- ScNiRhPt in Pmmm, orthorhombic: r²SCAN per-atom electron population of the occupied Sc(3d) states 1.9, band center ε_3d − EF of occupied Sc states -2.71 eV, per-atom electron population of the occupied Ni(3d) states 8.8, band center ε_3d − EF of occupied Ni states -1.73 eV, per-atom electron population of the occupied Rh(4d) states 8.4, band center ε_4d − EF of occupied Rh states -2.34 eV
- Mg3MoN4 in P-1, triclinic: r²SCAN calculated minimum direct band gap 1.13 eV
- C15 TiFe2 in Fd-3m: r²SCAN (remark: metallic, and in good metals electrons carry most of the heat) bulk/shear modulus ratio 1.61, longitudinal sound velocity 6.32 km/s, shear sound velocity 3.69 km/s, Debye sound velocity vD 4.09 km/s, θD 515 K, minimum lattice contribution to the thermal conductivity 1.4 W m-1 K-1
- C27H28AsI2PPd in P1, triclinic: r²SCAN+rVV10 average QTAIM atomic volume of Pd 22.3 Å³, average QTAIM atomic volume of C 11.1 Å³, average QTAIM atomic volume of As 15.8 Å³, average QTAIM atomic volume of P 9.8 Å³, average QTAIM atomic volume of H 6.8 Å³, average QTAIM atomic volume of I 49.7 Å³
- ZrIr in Cmcm, (101) surface: r²SCAN vacuum work function 3.89 eV
- Y2Pd3Pt3 in Pmmm: r²SCAN reflectivity (450 nm) 58 %, reflectivity (550 nm) 57 %, reflectivity (633 nm) 50 %, reflectivity (650 nm) 48 %
- cubic AlAs (100) grown on tetragonal CaGeN2 (001): r²SCAN+rVV10 with HSE06 band edges VBO (film − the substrate) 1.34 eV, CBO (film − the substrate) -0.69 eV
- demicheleite-(Br) (bismuth sulfide bromide): r²SCAN volume per atom 28.8 A^3/atom; vs experimental value: volume 26.00 Å³/atom (diffraction)
- Ac3PaP2N8 in P-3m1, trigonal: r²SCAN ⟨q_Bader⟩(Ac) 2.12 e, ⟨q_Bader⟩(Pa) 2.59 e, ⟨q_Bader⟩(P) 3.51 e, ⟨q_Bader⟩(N) -1.99 e
- Y3Au3Sb4 in I-43d, cubic, hole transport: HSE06 + SOC thermoelectric power at 300 K and a carrier density of 1e+18 cm⁻³ 609 uV/K, thermoelectric power at 300 K and a carrier density of 1e+19 cm⁻³ 412 uV/K, thermoelectric power at 300 K and a carrier density of 1e+20 cm⁻³ 224 uV/K, thermoelectric power at 300 K and a carrier density of 1e+21 cm⁻³ 82 uV/K
- Zr6IrAl2 in P-62m, hexagonal: r²SCAN real dielectric function ε1(633 nm) 2.9, ε2 at 633 nm 22
- HgPoCl in C2/m: r²SCAN+rVV10 hull distance 51 meV/atom, E_coh 1.96 eV per atom, density ρ 7.52 g/cm3, energy of formation including the spin-orbit interaction -0.434 eV per atom
- LaInSe2 in Amm2, orthorhombic: r²SCAN+rVV10 average QTAIM atomic volume of La 21.8 Å³, average QTAIM atomic volume of In 22.0 Å³, average QTAIM atomic volume of Se 30.5 Å³
- VSeSN3Cl2 in P-1, triclinic: TASK calculated lowest direct band-gap energy E_dir 1.108 eV
- dimagnesium silicate in P-3m1, trigonal: HSE calculated minimum direct band gap 6.67 eV; vs experimental value: Mg2SiO4 (forsterite, Pnma): band gap 8.4 eV (single crystal)
- Rh4PtZn2Sn in P4/mmm, tetragonal: r²SCAN ρ × λ (worst axis) 28.4 ×10⁻¹⁶ Ω m²